Computed values

r2SCAN predicts that La₃PdSn₃ (space group C2/m) has a bulk resistivity times mean free path along the axis where the product is largest of 72.2 ×10⁻¹⁶ Ω m² and a current spin polarisation P of 9 %. r2SCAN predicts that the (010) surface of BaSe2O5 (space group P21/c) (ending in O over Ba) has a γ_surf of 0.46 J/m2. r2SCAN with HSE06 band edges gives a substitutional La impurity at the Ca site (LaCa) in takedaite (tricalcium diborate) (in the growth environment that most promotes this defect) (remark: further charges may be stable) a charge-state +1 formation energy (E_F at the VB maximum) of -3.71 eV. PBEsol+DMFT predicts that nickel tantalate (NiTa₂O₆) (space group P4̄2₁m) has a largest local d moment surviving at long times in the paramagnet of 1.860 μB and a max. instantaneous d moment of 1.905 μB. r2SCAN predicts that CsK₂CdH₅ (space group I4/mcm) has an energy above the convex hull of 6 meV per atom, an atomization energy per atom of 1.93 eV/atom and a crystal density of 2.94 g/cm^3. r2SCAN+rVV10 predicts that Sr₄CaY₃Te₈ (space group R3̄m) has a CIELAB lightness L* of 43, a color coordinate a* of 0.00, a b* coordinate in CIELAB colour space of -14 and a C*_ab of 14. HSE06 gives Sb2AsS2 (space group C2/m) a calculated energy band gap of an isolated layer of 1.57 eV. r2SCAN+rVV10 gives glassy HfO₂-SiO₂-La₂O₃-TiO₂ (30.1 mol% SiO₂, 7.5 mol% La₂O₃ and 6.5 mol% TiO₂, balance HfO₂) (remark: a learned potential made the glass; this method failed its lab check; its conductivities tend to be low) an Allen-Feldman thermal conductivity at 100 K of 0.344 W m⁻¹ K⁻¹, an Allen-Feldman thermal conductivity at 150 K of 0.470 W m⁻¹ K⁻¹, an Allen-Feldman thermal conductivity at 200 K of 0.565 W m⁻¹ K⁻¹, an Allen-Feldman thermal conductivity at 250 K of 0.634 W m⁻¹ K⁻¹, an Allen-Feldman thermal conductivity at 400 K of 0.751 W m⁻¹ K⁻¹ and an Allen-Feldman thermal conductivity at 500 K of 0.789 W m⁻¹ K⁻¹. r2SCAN with HSE06 band edges gives a substitutional Ta impurity at the W site (TaW) in Cu₂WO₄ (space group P1̄) (atomic position 2i: 0.49, 0.07, 0.82) (remark: further charges may be stable) a spectral width of the emission at T = 300 K (e⁻ capture, initial q = 0) of 0.29 eV. r2SCAN predicts that Rh₂Pt₆Zn (space group C2/m) has an intraband plasma frequency of 4.18 eV, a Fermi-surface rms average of v_F of 3.05 ×10⁵ m/s, a product of electrical resistivity ρ and carrier mean free path λ of 9.86 ×10⁻¹⁶ Ω m², a lowest Drude plasma frequency of 3.61 eV, a maximum Drude plasma frequency of 4.62 eV and a ρλ product along the best axis of 8.47 ×10⁻¹⁶ Ω m². PBEsol+D3 predicts that CuCd₂GaS₄ (space group I4̄2m) has a harmonic mean of the directional hole effective masses of 0.546 mₑ. r2SCAN predicts that Zr₄AuGe (space group P4/mcc) has a stiffness coefficient c11 of 185 GPa, a stiffness coefficient c12 of 112 GPa, a stiffness coefficient c13 of 86.7 GPa, a stiffness coefficient c33 of 170 GPa, a stiffness coefficient c44 of 72.2 GPa and a stiffness coefficient c66 of 32.4 GPa. r2SCAN+U gives NaCo₂AlF₈ (space group P2/m) a calculated bandgap energy of 4.04 eV. r2SCAN with HSE06 band edges predicts that a substitutional Be impurity at the Al site (BeAl) in cubic aluminum nitride (space group F4̄3m) (remark: further charges may be stable) has a no. of unpaired electrons for defect charge 0 of 1 and a no. of unpaired electrons for defect charge -1 of 0.00. HSE06 predicts that fluorite-type titanium dihydride has a unit cell dimension a of 4.380 Å. When it is measured, a = 4.432 Å (diffraction). r2SCAN predicts that Ag on Cd's site next to P on Te's site in zinc-blende CdTe (space group F-43m) (remark: a lower state of Ag_Cd–P_Te(+1) may be missing) has a metastable (2+/+) defect level above the top of the valence band of -0.11 eV. r2SCAN+rVV10 gives glassy Si₀.₅₇H₀.₄₃ (ρ = 1.706 g/cm³) (remark: a learned potential made the glass) a harmonic c_V at 100 K of 0.354 J/g·K, a harmonic c_V at 150 K of 0.541 J/g·K, a harmonic c_V at 200 K of 0.703 J/g·K, a harmonic c_V at 250 K of 0.831 J/g·K, a harmonic c_V at 300 K of 0.928 J/g·K and a harmonic c_V at 400 K of 1.06 J/g·K. r2SCAN+U gives BiCrMoO₆ (space group Pna2₁) a largest site-resolved magnetic moment of 2.36 μB, a μ_0M of 0.00 T and a lowest energy among non-FM spin configurations, referenced to FM of -4 meV per magnetic atom. r2SCAN gives Sr3In4Al2 (space group Cm) a spin polarization of the current (negative for minority spin) of 0.00 %, a smallest principal plasma frequency of 2.00 eV, a free-carrier plasma frequency along the direction where it is highest of 3.05 eV, a ρλ product of 42.5 10⁻¹⁶ Ω m², a ρ_0λ along the optimal transport axis of 32.3 10⁻¹⁶ Ω m² and a ρλ figure of merit along the least favorable axis of 65.0 10⁻¹⁶ Ω m². Stillinger-Weber (force field) predicts that cadmium sulphide (CdS) (space group R3m) has a volume per atom of 24.8 Å³/atom. In the lab, CdS (F-43m) shows a volume of 24.81 Å³/atom (diffraction). r2SCAN+rVV10 gives Sc₂In₃UTe₆ (space group C2/m) a DOS at E_F with SOC of 0.05 per eV per atom. r2SCAN gives BaSr3Nb4O12 (space group P4/mmm) a bulk modulus B of 183 GPa. EV93 gives CdHg₃MgSe₅ (space group Imm2) (pressure: 4.5 GPa) an absorption edge at α = 10 μm⁻¹ of 2.181 eV, a R(589 nm) of 25.86 %, a refractive index at a wavelength of 589 nm of 3.006 and a 193 nm extinction coefficient of 1.664. r2SCAN predicts that LaAc₃Al₄O₁₂ (space group R3̄m) has an electron DOS effective mass of 0.86 mₑ, a N_C (300 K) of 2e+19 cm^-3, an energy offset of the second conduction band from the first of 0.00 eV, a hole effective mass m_h* of 1.8 mₑ, a hole DOS effective mass of 7.8 mₑ and a N_v at 300 K of 5.4e+20 cm^-3. PBEsol gives paraelectric SbSI (space group Pnma) a volume per atom of 29.0 Å³/atom. In the lab, it shows a volume of 29.73 Å³/atom (diffraction). r2SCAN+rVV10 predicts that the tetragonal InGaP₂(112) [zincblende (110)]/cubic MgAl₂O₄(110) interface has a work of separation (WoS) of 1.19 J/m2, a shortest nearest-neighbour distance across the interface of 1.93 Å and an interface dipole of 1.07 eV. r2SCAN+rVV10 with HSE06 band edges gives the orthorhombic BiCuS₂(001)/tetragonal AuBr(001) heterojunction a CBM of BiCuS₂ relative to AuBr of -1.39 eV. r2SCAN+SOC predicts that B19 VPt (-1.6% uniaxial deformation along [010]) has a calculated bandgap energy of 0.00 eV. PBEsol gives α-PbO2 (space group Pbcn) (+1.2% shear strain between [001] and [100]) a lowest optical phonon frequency at Γ (imaginary shown as negative) of 77.66 cm^-1. an optimally tuned hybrid with spin-orbit coupling gives ZrGe₂O₆ (space group P3̄1m) a calculated bandgap energy of 6.05 eV. r2SCAN+rVV10 gives Rb₂AgAcBr₆ (space group P2₁/c) an actinium electric field gradient (V_zz) of 3.42 ×10²¹ V/m² and an Ac quadrupolar asymmetry parameter η_Q of 0.14. r2SCAN+rVV10 gives amorphous C54Si28N18 at 2.683 g/cm³ (remark: a learned potential made the glass; the alloy has partly unmixed) a Cahill-Pohl lower limit to the thermal conductivity at 300 K of 1.7 W m⁻¹ K⁻¹, a Cahill-Pohl lower limit to the thermal conductivity at high T of 2.8 W m⁻¹ K⁻¹, a longitudinal elastic wave speed of 10.8 km/s and a transverse sound velocity v_t of 6.45 km/s.